DFT results

Tl₂Co(H₂P₂O₇)₂·2H₂O (P1̄, #2) by r2SCAN+U → modulus of the Co atomic spin moment with SO coupling 2.65 μB, total spin magnetic moment with spin-orbit coupling 3.00 μB per formula unit
sudburyite (PdSb) (P63/mmc) by PBEsol with spin–orbit coupling → unscreened plasma energy ħω_pl 6.6 eV, square root of the mean-square Fermi velocity 0.86 ×10⁶ m/s, D(EF) including both spins 0.44 per eV per atom, total e–ph coupling constant 0.53, transport EPC parameter 0.58, λtr-weighted median phonon energy 7.9 meV
Cd₂(SO₄)(OH)₂ (C2/c, #15), Cl at the O position, 8f site at (0.18, 0.13, 0.8), most favorable growth conditions for the defect by r2SCAN with HSE06 band edges → defect formation energy at the valence band maximum (q = +1) -1.34 eV, defect formation energy at the valence band maximum (q = -1) 6.31 eV
W₃RuIr₂ (P4/mmm, #123) by r2SCAN meta-GGA → computed bandgap energy 0.0 eV
CuGa₂AsSe₂ (I4̄m2, #119) by r2SCAN meta-GGA → rms atomic displacement of copper per Cartesian direction at 0 K 0.053 Å, rms atomic displacement of gallium per Cartesian direction at 0 K 0.043 Å, rms atomic displacement of arsenic per Cartesian direction at 0 K 0.040 Å, rms atomic displacement of selenium per Cartesian direction at 0 K 0.041 Å
KNaS2O7 (P-1) by r2SCAN shifted to the HSE06 gap → direct absorption onset at α = 1 μm⁻¹ 8.60 eV, computed optical absorption onset relative to Eg 1.09 eV, direct absorption onset at α = 10 μm⁻¹ 9.25 eV, direct absorption coefficient at 589 nm 0.00 per μm, ideal solar conversion efficiency of a 0.5 micron thick PV cell without phonon-assisted absorption 0.0 %
C₁₈H₁₆BrN (P1̄, #2) by r2SCAN+rVV10 → E_above_hull 207 meV/atom, atomisation energy per atom 5.07 eV/atom, ρ_calc 1.62 g/cm^3
PbHfO₃ (lead hafnate) (R3̄c, #167) by r2SCAN meta-GGA → computed bandgap energy 3.2 eV; vs observed: PbHfO3 (perovskite, Pbam): band gap = 3.4 eV (optical measurement)
tetragonal CdSnAs₂(110) covered by tetragonal InGaAs₂(112) [zincblende (110)], fit 3 by r2SCAN+rVV10 → W_sep 1.39 J/m², shortest interatomic distance across the interface 2.45 Å, interface dipole energy 0.01 eV
D019 Fe3Sn (P63/mmc), +1% uniaxial strain along [1-100] by r2SCAN meta-GGA → minimum optical phonon frequency ω_min at the Γ point (imaginary modes negative) 99.69 cm⁻¹
Ti₄SiC₃ MAX phase by r2SCAN meta-GGA → ω_log 30.2 meV, clean-limit London penetration depth (r2SCAN) 62 nm, intrinsic coherence length ξ0 from r²SCAN 193 nm, superconducting gap variation over the Fermi surface (r2SCAN) 84 %, electron–phonon coupling constant times mean square phonon energy in r2SCAN 817 meV²
CuSnAsS4 (Imma), electrons by HSE06 with spin–orbit coupling → Seebeck coefficient S at T = 900 K and doping concentration 1e+18 cm⁻³ -242 μV K⁻¹, Seebeck coefficient S at T = 900 K and doping concentration 1e+19 cm⁻³ -348 μV K⁻¹, Seebeck coefficient S at T = 900 K and doping concentration 1e+20 cm⁻³ -193 μV K⁻¹
amorphous 85.1HfO₂-10.3Al₂O₃-4.6La₂O₃ (mol%) by r2SCAN+rVV10 (remark: a learned potential made the glass) → harmonic specific heat at 500 K 0.357 J/(g K), harmonic specific heat at 600 K 0.369 J/(g K)
ordered CuGe₀.₇₅Si₀.₂₅O₃ (Pmm2, #25) by r2SCAN+rVV10 → E_above_hull 64 meV/atom, atomisation energy per atom 4.96 eV/atom, ρ_calc 4.96 g/cm^3
white tin (tin), neutral vacancy, Sn-rich limit by r2SCAN meta-GGA → defect formation enthalpy ΔHf 0.7 eV; vs observed: Sn (I41/amd): vacancy formation energy = 0.51 eV (single-vacancy assignment uncertain)
TiRuGe (Ima2, #46) by r2SCAN meta-GGA → n(Ti 3d) per atom summed over filled states 2.8, normalized first moment of the occupied Ti 3d projected density of states about EF -2.23 eV, n(Ru 4d) per atom summed over filled states 7.4, normalized first moment of the occupied Ru 4d projected density of states about EF -2.76 eV, n(Ge 4s) per atom summed over filled states 1.3, normalized first moment of the occupied Ge 4s projected density of states about EF -9.77 eV
Ti₃V₂N₅ (P2/c, #13) by r2SCAN meta-GGA → ρ_calc 5.64 g/cm^3, E_compound − E_competing phases 42 meV/atom, atomisation energy per atom 6.40 eV/atom, density of states at the Fermi energy 0.38 per eV per atom
tetragonal double perovskite Sr₂GaSbO₆, Sr vacancy by r2SCAN with HSE06 band edges → ZPL energy for electron capture by the -1 charge state 2.20 eV, lattice relaxation energy for electron capture by the -1 charge state 1.04 eV, average vibrational quantum for electron capture by a centre of charge -1 54 meV, lower bound on the Huang–Rhys factor S for electron capture in charge state -1 19.2, classical barrier for electron capture by multiphonon emission at a center of charge -1 0.32 eV, peak emission energy Eem for electron capture at charge -1 (if radiative) 1.16 eV
TiSeTe (P3̄m1, #164) by DFT-LDA → electronic density of states near the Fermi level (within about 0.2 eV) 0.464 states/eV per atom
CaMg₂LaAg₄ (R3̄m, #166) by r2SCAN meta-GGA → electronic density of states near the Fermi level (within about 0.4 eV) 0.543 states/eV per atom
BaPdAuIn₂ (P4/nmm, #129), (101) surface, terminated by Ba over PdIn by r2SCAN meta-GGA → isotropic surface stress f (tensile positive) 0.6 N/m
Zr2AgGa3 (Cm) by r2SCAN meta-GGA → elastic constant C11 219 GPa, elastic constant C12 94.2 GPa, elastic constant C13 49.7 GPa, elastic constant C22 177 GPa, elastic constant C23 118 GPa, elastic constant C33 179 GPa
LaNb3S6 (P6322), temperature: 300 by derived from AMSET without the carriers' screening of phonons (r2SCAN's bands fitted to HSE06's, with spin-orbit coupling), and from the phonons' Boltzmann equation (r2SCAN+rVV10) → p-type zT_max at 900 K with κ_lat extrapolated from 300 K 0.5
BaIn₄F₁₂ (Im3̄m, #229) by r2SCAN meta-GGA → In–F nearest-neighbor distance 2.17 Å, Ba–F nearest-neighbor distance 2.84 Å